DFT results

When MgPdAgIn (F-43m) is calculated with r2SCAN, the mean ε2 over 800–2500 nm (interband only, no Drude term) is 5.2.
When amorphous silicon aluminum oxide (Al/(Si+Al) = 0.2) is calculated with r2SCAN+rVV10 (remark: a learned potential made the glass; this method failed its lab check; its conductivities tend to be low), the AF thermal conductivity at 100 K is 0.463 W/m-K, the AF thermal conductivity at 150 K is 0.651 W/m-K, the AF thermal conductivity at 200 K is 0.782 W/m-K, the AF thermal conductivity at 250 K is 0.878 W/m-K, the AF thermal conductivity at 400 K is 1.05 W/m-K and the AF thermal conductivity at 500 K is 1.11 W/m-K.
We ran r2SCAN on Mg3AuGa (C2/m) and found that its average QTAIM charge of Mg is 1.52 e, its average QTAIM charge of Au is -2.52 e and its average QTAIM charge of Ga is -2.03 e.
We ran r2SCAN on TiV4Cr (P2_1/m) and found that its Ti 3d orbital occupancy per atom is 3.0, its Ti 3d-band center vs. EF (occupied states) is -1.63 eV, its V 3d orbital occupancy per atom is 4.0, its V 3d-band center vs. EF (occupied states) is -1.53 eV, its Cr 3d orbital occupancy per atom is 5.1 and its Cr 3d-band center vs. EF (occupied states) is -1.97 eV.
When La5RhSb2 (Pnma) is calculated with r2SCAN+rVV10, the spontaneous magnetization is 0.009 T and the Fermi-level spin polarization is 1 %.
When the (001) surface of Nd6C3F2 (C2/m) is calculated with r2SCAN, the E_vac − EF is 3.19 eV.
When Pd8AgSb2 (Immm) is calculated with r2SCAN, the average Bader volume of Pd is 16.7 Å3, the average Bader volume of Ag is 15.4 Å3 and the average Bader volume of Sb is 16.8 Å3.
When Mg migration by the interstitial mechanism in In2O3 (bixbyite, charge +2) is calculated with RPA+ on HSE06's orbitals (remark: this method missed its lab check), the ΔEm for three-dimensional migration is 1.11 eV.
We ran r2SCAN on Sc3Pd4Ga2 (C2/m) and found that its reflectance (λ = 450 nm) is 41 %, its reflectance (λ = 550 nm) is 41 %, its reflectance (λ = 633 nm) is 52 % and its reflectance (λ = 650 nm) is 55 %.
We ran r2SCAN on MnIrPdAl (I-4m2) and found that its formation energy is -0.75 eV/atom.
We ran r2SCAN on Ca2YIn9 (P4/mmm) and found that its width of the energy range where the principal components of Re ε differ in sign is 0.00 eV and its mean ε2 over 800–2500 nm (interband only, no Drude term) is 56.
We ran r2SCAN on BaBiO3 (Pm-3m) and found that its misfit strain for the best symmetry-preserving match to SrTiO3(001) is 10.7 %, its minimal coincident interface area (MCIA) with SrTiO3(001) at 2% tolerance is 76 Å², its misfit strain for the best simple symmetry-preserving match to SrTiO3(001) is 10.66 % and its lattice mismatch strain with the SrTiO3(001) substrate at the best simple match is 10.7 %.
When Nb2Ge (P4/nmm) is calculated with r2SCAN (remark: elastically unstable), the C11 is 197 GPa, the C12 is 228 GPa, the C13 is 105 GPa, the C33 is 361 GPa, the C44 is 58.8 GPa and the C66 is 160 GPa.
We ran OFR2 on Hg2BiSbAs2 (Pm) (1 + 1 superlattice) (remark: doubtful: it includes the strain energy of another functional's geometry) and found that its formation energy is 0.07 eV/atom.
When CsMgMnBr5 (C2/c) is calculated with r2SCAN+U+rVV10, the average QTAIM charge of Cs is 0.85 e, the average QTAIM charge of Mg is 1.72 e, the average QTAIM charge of Mn is 1.32 e and the average QTAIM charge of Br is -0.78 e.
When Cd2Si2As3P (C2) is calculated with HSE06+SOC, the intrinsic electrical conductivity divided by the relaxation time at 900 K is 0.00010 ×10¹⁸ per Ω m s.
We ran r2SCAN+rVV10 on Th6RuTe2 (P-62m) and found that its DOS at the Fermi level (SOC included) is 0.98 per eV per atom.
When Mg3Y3RhAgAu (P-6) is calculated with PBEsol, the DOS within ~0.4 eV of EF is 0.750 states/eV per atom.
We ran HSE06 on Va_{Ag} in AgAuIn2O4 (P-6m2) and found that its trap level Et − Ev (0/−1) is 0.12 eV and its trap depth Ec − Et (0/−1) is 0.61 eV.
We ran r2SCAN+rVV10 on PbPo(110) [Fm-3m] covered by IrSb3(110) [Im-3] and found that its minimum atom–atom distance between film and substrate is 2.72 Å.
We ran r2SCAN and r2SCAN+rVV10 on ZnGaAlTe3Se (P1) (remark: signs depend on the cell's orientation) and found that its electro-optic coefficient r63 is 3.92 pm/V, its electro-optic coefficient r41 is 3.79 pm/V, its electro-optic coefficient r52 is 3.74 pm/V, its electro-optic coefficient r23 is 1.03 pm/V, its electro-optic coefficient r42 is 0.66 pm/V and its electro-optic coefficient r43 is 0.58 pm/V.
When AgScS2 (P-3m1) is calculated with r2SCAN+SOC (remark: The undoped crystal's own electrons and holes change the coefficient by 10 μV/K or more up to 10¹⁸ per cm³ at 900 K, and the second set's often at heavier doping and lower temperature too. Those values hang on the gap, and on giving electrons and holes the same relaxation time. r2SCAN usually makes a gap too narrow. HSE06 gives these bands a gap of 1.91 eV), the undoped a-axis Seebeck coefficient at 900 K is 9 μV K⁻¹ and the intrinsic c-axis thermopower at 900 K is 426 μV K⁻¹.
We ran LDA on YHfZn6 (P-6m2) and found that its DOS within ~0.4 eV of EF is 0.428 states/eV per atom.
When C8H20Ga2O2 (P-1) is calculated with r2SCAN+rVV10, the average QTAIM charge of Ga is 1.45 e, the average QTAIM charge of H is 0.02 e, the average QTAIM charge of C is -0.13 e and the average QTAIM charge of O is -1.13 e.
When Cs3TmBi2Se6 (C2/m) is calculated with r2SCAN+rVV10 shifted to the HSE06 gap (remark: 4f levels left out), the calculated onset energy in excess of the band gap Eg is 0.51 eV, the E_onset (direct absorption, α = 10/μm) is 2.96 eV, the α at 589 nm (direct transitions only) is 0.00 per μm and the ideal solar cell efficiency for a 0.5 μm thick absorber with direct absorption only is 6.1 %.
We ran r2SCAN shifted to the HSE06 gap on PrGa3(BO3)4 (R32) and found that its n(0) is 1.78, its clamped-ion dielectric permittivity ε(∞) is 3.18, its refractive index at 589 nm is 1.80, its birefringence in the long-wavelength limit is 0.062, its optical anisotropy Δn (589 nm) is 0.064 and its V-number is 65.
We ran r2SCAN+U on double perovskite La2NiMnO6 (P2_1/c) and found that its net spin moment is 0.50 Bohr magnetons per atom. In experiments on La2NiMnO6 (P21/c), the net moment is 0.495 μB/atom (roughly, at 5 K, from the saturation magnetisation, on a polycrystal).
When Sc6CrRh5 (Immm) is calculated with r2SCAN, the average Bader volume of Sc is 10.4 Å3, the average Bader volume of Cr is 18.5 Å3 and the average Bader volume of Rh is 24.4 Å3.
When Nb3VS6 (P6_322) is calculated with r2SCAN, the DOS(EF) is 0.036 per eV per atom.
We ran r2SCAN on Sr2Nb2O5N (P4/mmm) and found that its unscreened free-carrier plasma energy ħω_p is 3.73 eV, its lowest bulk plasmon energy is 1.60 eV, its transparency window width above the plasmon energy is 1.62 eV, its total solar absorptance of an opaque surface is 58 %, its visible transmittance T_vis at a film thickness of 10 nm is 92 % and its width of the energy range where the principal components of Re ε differ in sign is 0.16 eV.
We ran r2SCAN+rVV10 on Cr2Te2S (Pbcn) and found that its D_calc is 6.01 g/cm^3, its decomposition energy ΔEd (compound minus competing phases) is 59 meV per atom, its cohesive energy (E_coh) is 3.71 eV/atom and its N(EF) is 0.05 per eV per atom.
When MnInAlTe4 (I-4) (temperature: 600 K) is calculated with r2SCAN+rVV10, the frequency at 50% cumulative lattice thermal conductivity for 100 nm grains is 31 cm^-1 and the frequency at 90% cumulative lattice thermal conductivity for 100 nm grains is 61 cm^-1.